Computed values

| formula | space group | system | theory | remark | mean atomic volume [Å³/atom] | expt. |
|---|---|---|---|---|---|---|
| trigonal InGa2Al3As6 | P3m1, No. 156 | +3% biaxial strain in the (0001) plane | PBEsol | - | 25 | - |
| monoclinic FeNiP6 | C2/m, No. 12 | - | r²SCAN | - | 14 | - |
| monoclinic BaAl4O7 | C2/c, No. 15 | +3.6% uniaxial strain along [001] | PBEsol | - | 14 | - |
| Ba3Mg7Ge4 | C2/m | - | r²SCAN | - | 26 | - |
| trigonal AsSeCl | P3m1, No. 156 | at 1 GPa | LDA | - | 22 | - |
| monoclinic AlGa3NAs3 | Pm, No. 6 | - | r²SCAN | - | 19 | - |
| orthorhombic Cs2ZnGe3Se8 | P212121, No. 19 | - | PBE | - | 34 | volume = 30.14 Å³/atom (293 K, diffraction) |
| Ba4AsBrCl4 | Cm | - | PBEsol | - | 36 | - |
| SbNO | P32 | - | r²SCAN | - | 17 | - |
| monoclinic Rb2SnTeSe2 | C2/m, No. 12 | - | HSE06+D3 | - | 36 | - |
| tetragonal Pd2AuSn | P4/mmm, No. 123 | - | HSEsol | doubtful: it relaxed to a cell whose proportions differ from the given one's by over 8% | 16 | - |
| KRbTe | F-43m | - | PET-OMAD-S (machine-learned potential) | - | 47 | - |